Calculated properties

Task: estimate the PBE+D3 result for Ni3V2O8 (Cmce) (remark: D3 may have made this false).
Answer: local spin moment on Ni 1.47 Bohr magnetons
In experiments on it, the ordered moment is 2.28 μB (single crystal, for Ni, 0.1 K, single-crystal neutron diffraction).

Q: What does HSE06 hybrid DFT give for trirutile Ta2NiO6?
A: The local spin moment on Ni is 1.73 Bohr magnetons.
In experiments on it, the ordered moment is 1.6 μB (for Ni, 1.5 K, neutron powder diffraction).

Task: estimate the r2SCAN+U result for Nb2NiO6 (Pbcn).
Answer: local spin moment on Ni 1.70 Bohr magnetons